In the laboratory, Pu2O3 (P-3m1, 5 atoms per cell, diffraction) shows a cell volume of 76.07 Å³.